First-principles data

rhombohedral K2YGaBr6 (R3) | HSE | calculated E_g 4.1 eV
monoclinic Fe5O7 (Cm) | HSE | calculated E_g 0.8 eV
tetragonal Pd5PbSe2 (I4/mmm) | r²SCAN | calculated E_g 0.0 eV
trigonal Sn2ZnCdTe4 (P3m1), 1/1 superlattice | sX-LDA | calculated E_g 0.3 eV
tetragonal Cd3WN4 (I-42m) | LC-ωPBE | calculated E_g 7.2 eV
cubic Rb4AgNp3O12 (Im-3m) | r²SCAN | calculated E_g 0.6 eV
tetragonal Zn4MnTe5 (I-4) | HSE | calculated E_g 2.5 eV
rhombohedral KLaIn2Br6 (R3) | HSE | calculated E_g 4.0 eV
monoclinic Zn2MnTa2O8 (C2/c) | HSE | calculated E_g 4.2 eV
ZrAl4C4 (P-3m1) | HSE | calculated E_g 0.3 eV
tetragonal Ni7SbAs2 (I4/mmm) | r²SCAN | calculated E_g 0.0 eV
tetragonal Ta2Nb2Fe (I4/mmm) | PBEsol+DMFT | calculated E_g 0.0 eV
FeCu5 (C2/m) | r²SCAN | calculated E_g 0.0 eV
monoclinic Cr2Ru3Ir3 (Pm) | r²SCAN | calculated E_g 0.0 eV
monoclinic MoP2 (C2/m), +3% biaxial strain in (001), no Poisson relaxation | HSE | calculated E_g 0.0 eV; vs expt.: unstrained MoP2 (orthorhombic Cmc21): band gap = 0 eV (metallic, no gap)
monoclinic Sr6Si2NH (P2_1/c) | HSE | calculated E_g 1.3 eV